DFT results

hexagonal ScNbN₂ (P6₃/mmc) by DFT (r2SCAN) => enthalpy of formation -1.87 eV per atom
orthorhombic GeS (germanium(II) sulfide) (Cmcm) by r²SCAN+rVV10 => lowest optical phonon frequency at Γ -157 cm⁻¹, wavenumber of the highest vibrational mode at the Brillouin zone center with TO–LO splitting 339 cm⁻¹
cubic Y₂MgSe₄ (Fd3̄m) by DFT-PBE => enthalpy of formation -1.72 eV per atom
cubic In₄Sb₃P (P4̄3m) by DFT-PBE => B_0 41 GPa
orthorhombic Li₂B₂S₅ (Cmcm) by DFT-PBE => density 1.76 g cm⁻³, formation energy with respect to competing phases 0 meV per atom, atomisation energy per atom 4.17 eV per atom
DyB3O6 (P1) by a learned potential, quasi-harmonic to first order, on a structure that the potential relaxed and DFT didn't => MLIP-predicted CLTE at T = 300 K, averaged over the three axes 3.5 ×10⁻⁶ K⁻¹, mean linear thermal expansion coefficient from 300 to 1000 K predicted by a machine-learning potential 5.1 ×10⁻⁶ K⁻¹, MLIP-predicted mode-averaged Gruneisen parameter at T = 300 K 0.27, MLIP-predicted isochoric thermal pressure coefficient at 300 K 0.55 MPa/K
Ca2FeReO6 (P21/c) by DFT-PBE => density 5.93 g cm⁻³, formation energy with respect to competing phases 15 meV per atom, atomisation energy per atom 5.67 eV per atom, electronic DOS g(E_F) 0.39 per eV per atom
RhIrS3 (P2/c) by DFT (r2SCAN) => net spin moment 0.00 Bohr magnetons per atom
rhombohedral PbSiO₃ (lead(II) metasilicate) (R3̄) by r²SCAN+rVV10 => B_0 51 GPa; vs experiment: PbSiO3 (P2/c): bulk modulus 52 GPa (synchrotron X-ray diffraction in a diamond anvil cell with helium)
SrCd2Ge2 (I4/mmm) by DFT-PBEsol => ρ_el-ph (T = 300 K, lowest-resistivity direction) 35.74 uOhm cm, electrical resistivity anisotropy ratio (max/min) 1.59, resistivity due to phonon scattering at 77 K, calculated with Ziman's formula 10.00 uOhm cm, temperature coefficient of the phonon-limited resistivity at 300 K 0.34 % per K, electron mean free time in the Drude model at 300 K 5.2 fs, plasma frequency (PBEsol) 4.47 eV
tetragonal ScZr (P4/mmm) by DFT-PBEsol => average volume per atom 22.5 Å^3/atom
monoclinic Mo₂W₂SeTe₇ (Pm), superlattice with 1/1 periodicity by DFT-PBE (remark: doubtful: it includes the strain energy of another functional's geometry) => enthalpy of formation -0.22 eV per atom
cubic MgAgSb (magnesium silver antimonide) (F4̄3m), external pressure of 1.5 GPa by PET-OMAD-S (machine-learned potential) => arithmetic mean of the Voigt and Reuss shear moduli 16.46 GPa, Young's modulus (Voigt–Reuss–Hill average) 45.76 GPa, single-crystal elastic constant C11 78.36 GPa, single-crystal elastic constant C12 64.84 GPa, single-crystal elastic constant C44 29.42 GPa, Hill-averaged Poisson ratio 0.390; vs experiment: MgAgSb (I-4c2): Young's modulus 55 GPa (polycrystal, nanostructure, indentation)
RuAl6 (R-3) by DFT (r2SCAN) => B_0 129 GPa
hexagonal K₃BeH₅ (P6₃mc) by r²SCAN+rVV10 => enthalpy of formation -0.33 eV per atom
tetragonal NaAgSe (P4/nmm) by r²SCAN+rVV10 => average volume per atom 21.2 Å^3/atom
triclinic BiCuW₂O₈ (P1̄) by hybrid DFT (HSE06) => net spin moment 0.00 Bohr magnetons per atom
rock salt calcium sulphide, external pressure of 3 GPa by DFT-PBE => B_0 69 GPa; vs experiment: CaS (oldhamite, Fm-3m): bulk modulus 56.7 GPa (isothermal, high-pressure XRD)
rhombohedral CuSn₂P₂ (R3̄m) by rev-vdW-DF2 => density 5.97 g cm⁻³, electronic DOS g(E_F) 0.402 per eV per atom
hexagonal ReC₂ (P6₃/mmc), with the lattice vectors of ReB₂ by DFT-PBEsol => calculated VBM–CBM gap 0.00 eV
L12 ZrIr3 (Pm-3m), +1.5% biaxial strain in the (001) plane by revPBE => average volume per atom 16.1 Å^3/atom; vs experiment: unstrained ZrIr3 (Pm-3m): volume 15.33 Å³/atom (diffraction)
hexagonal ScAuGe (P6₃mc), external pressure of 2.5 GPa by DFT-PBEsol => a 4.288 Å, cell parameter along the c axis 6.713 Å, density 9.774 g cm⁻³, ⟨d_NN⟩ 2.643 Å, distance from gold to the closest atom in its first coordination shell 2.558 Å, maximum first-shell Au–neighbour separation r_max 2.813 Å; vs experiment: ScAuGe (P63mc) at ambient pressure: a = 4.308 Å (Guinier powder X-ray diffraction)
orthorhombic Al₃P₂N (Cmc2₁) by DFT-PBEsol => enthalpy of formation -0.79 eV per atom
triclinic FeRuO₃F₂ (P1̄), double counting: following, kelvin: 600 by PBEsol+DMFT at 600 K, paramagnetic => paramagnetic DFT+DMFT gap 0.8 eV, largest long-lived local moment along one axis in paramagnetic DMFT 4.6 μB, largest unscreened (instantaneous) local moment along one axis within DMFT 4.68 μB